DFT results

Crystal & Space group & Case & Theory & Remark & Result & observed \\
\hline
tetragonal TiTaW₂ & P4mm & - & DFT (r2SCAN) & without LO-TO splitting & highest zone-center phonon frequency 276 cm⁻¹ & - \\
orthorhombic Ba₂LaVO₆ & Cmc2₁ & - & DFT-PBEsol & - & least principal strain coefficient in a field along the polar axis 1.0 pC/N; largest coupling of a shear thickness vibration 0.1 %; largest transverse coefficient e31,f of a clamped film 0.25 C/m²; largest harvesting figure e31,f²/ε 0.5 GPa & - \\
hexagonal TaVC₂ & P-6m2 & on the lattice of TaNbC2 & DFT (r2SCAN) & - & net magnetic moment 0.4 μB per atom & - \\
stishovite (SiO₂) & - & -2% uniaxial strain along [110] & BKS (force field) & - & volume 8 Å³ per atom & unstrained SiO2 (P42/mnm): volume = 7.76 Å³/atom (diffraction) \\
trigonal Si₇C & P3m1 & -0.8% uniaxial strain along [11-20] & GFN1-xTB (tight binding) & doubtful: this method may have relaxed the cell to another structure than the given one & density of states at the Fermi level 0.033 states/eV per atom; energy relative to the unstrained cell -0.293 meV/atom; uniaxial stress, positive in tension 0.177 GPa & - \\
orthorhombic TiNbCN & Pmm2 & - & DFT-PBE & - & computed band gap 0.0 eV & - \\
tetragonal CaNiSn & P4/nmm & - & DFT-PBEsol & - & density 5.51 g/cm³; states at Fermi level 0.73 per eV per atom & - \\
tetragonal Pr₃Ta₂N₆ & I4/mmm & - & DFT (r2SCAN) & - & density 8.81 g/cm³; energy above competing phases -95 meV/atom; states at Fermi level 0.15 per eV per atom & - \\
hexagonal Pd₂Ge & P-62m & - & r²SCAN, from the optical spectrum & - & plasma energy of the free electrons 4.89 eV & - \\
AlN & - & at 8 GPa & MEAM (force field) & - & volume 10 Å³ per atom & AlN (P63mc) at ambient pressure: volume = 10.43 Å³/atom (diffraction) \\
monoclinic SnPtS₂Se₂ & C2/m & atomically thin sheet, 1 layer & PET-OMat-S+D3(BJ) (machine-learned potential) & - & cleavage energy 0.4 J/m² & - \\
wurtz-stannite Li₂CdGeS₄ & - & - & DFT-PBE & - & volume 22 Å³ per atom & volume = 21.10 Å³/atom (296 K, diffraction) \\
monoclinic NbBr₂Cl₂ & Cm & - & r²SCAN+D4 & - & density 3.89 g/cm³ & - \\
monoclinic TaNbW₂Se₃S₅ & Pm & - & r²SCAN+D3(BJ) & - & density 7.300 g/cm³; mean distance to the nearest neighbour 2.460 Å; lattice constant a 5.711 Å; lattice constant b 3.295 Å; lattice constant c 12.55 Å; β of the conventional cell 90.32 ° & - \\
β-Li₃N & - & +1.5% uniaxial strain along [1-100] & WC & - & energy relative to the unstrained cell 0.578 meV/atom; uniaxial stress, positive in tension 1.358 GPa & - \\
3C-SiC & F-43m & - & DFT (LDA) & doubtful: it includes the strain energy of another functional's geometry & formation energy -0.3 eV per atom & formation enthalpy = -65.3 kJ/mol (cubic, beta, 298.15 K) \\
tetragonal Dy₂Tl₅In & I4/mmm & - & DFT-PBEsol & - & mean linear thermal expansion at 300 K in the full quasi-harmonic approximation by PBEsol 23.3 10⁻⁶/K; share of the other modes' expansion at 300 K that stiffening modes cancel, by PBEsol 0.0 %; mismatch with 21 × 10⁻⁶/K of the mean linear thermal expansion at 300 K by PBEsol 0.9 10⁻⁶/K & - \\
rock-salt TaC & Fm-3m & +1% biaxial strain in the (001) plane & DFT-PBE & - & lowest optical phonon at the zone centre (negative if imaginary) 505.5 cm⁻¹ & - \\
tetragonal Na₂HgO₂ & I4/mmm & at 2.5 GPa & DFT-PBEsol & - & volume 15 Å³ per atom & Na2HgO2 (I4/mmm) at ambient pressure: volume = 15.58 Å³/atom (diffraction) \\
ThCr2Si2-type LuIr2Si2 & I4/mmm & - & DFT (r2SCAN) & - & net magnetic moment 0.0 μB per atom & - \\
hexagonal Au₂AgSn & P-6m2 & - & r²SCAN+rVV10+SOC & - & volume 21 Å³ per atom & - \\
monoclinic ordered Ga₀.₅Al₀.₅Sb & Cm & under -1.5% of biaxial strain in the (11-20) plane & PW91 & - & computed gap between filled and empty levels 0.091 eV & - \\
RhCu & P3m1 & - & DFT-PBEsol & - & volume 13 Å³ per atom & - \\
monoclinic SrCuCrF₇ & C2/c & - & a study of an altermagnet's splitting in HSE06 (with r²SCAN's k-mesh correction) & from a coarse k-mesh & mean altermagnetic splitting in HSE06 0.057 eV & - \\
monoclinic CuMg₂I₂Br₃ & P2₁/m & - & r²SCAN+rVV10 & or more & hole mass in the heaviest direction 50 mₑ & - \\
tetragonal PrFe₃CoSi₄ & I4/mmm & - & DFT (r2SCAN) & - & shear modulus 114 GPa; Young's modulus 279 GPa & - \\
trigonal NH₄VCl₃ & P-3 & - & r²SCAN+rVV10 & - & largest atomic moment 2.37 μB; magnetisation 0.00 T; lead of parallel spins over the best other order -161 meV per magnetic atom & - \\
trigonal Cr₂CCl₂ & P-3m1 & - & r²SCAN+U & - & density 3.99 g/cm³ & - \\
α-GeSe & Pnma & atomically thin sheet, 4 layers & DFT (LDA) & - & cleavage energy 0.5 J/m² & - \\
cubic Pa₂TcCu & Fm-3m & - & DFT (r2SCAN) & - & density 13.03 g/cm³; energy above competing phases 199 meV/atom; cohesive energy 5.71 eV/atom; states at Fermi level 1.36 per eV per atom & - \\
trigonal HfSiC₂ & P3m1 & -0.8% uniaxial strain along [1-100] & SevenNet-0 (machine-learned potential) & - & energy relative to the unstrained cell 0.566 meV/atom; uniaxial stress, positive in tension -1.757 GPa & - \\
black orthorhombic CsPbI₃ & - & - & DFT (r2SCAN) & - & density 4.90 g/cm³; energy above competing phases 16 meV/atom; cohesive energy 2.65 eV/atom & - \\